We ran r²SCAN with HSE06 band edges on a nitrogen vacancy in gamma-Ge3N4 (space group Fd-3m, #227) (in equilibrium with the host's decomposition products) and found that its energy of defect formation with the Fermi level at the gap centre is 1.80 eV. We ran r²SCAN on monoclinic Nd3Si2S8I (space group C2/c, #15) and found that its mean atomic volume is 24.1 Å³ per atom. Measurements on Nd3Si2S8I (C2/c) find a volume of 23.49 Å³/atom (diffraction). We ran HSE on trigonal thallium lead gallium fluoride (TlPbGaF6) (space group P3, #143) and found that its calculated smallest direct gap is 5.723 eV. When tetragonal Sc2MgCu2Au2Al (space group P-4m2, #115) is calculated with r²SCAN, the 3p orbital population per Al atom (occupied states) is 2.8 and the occupied Al 3p band center relative to the Fermi level is -3.29 eV.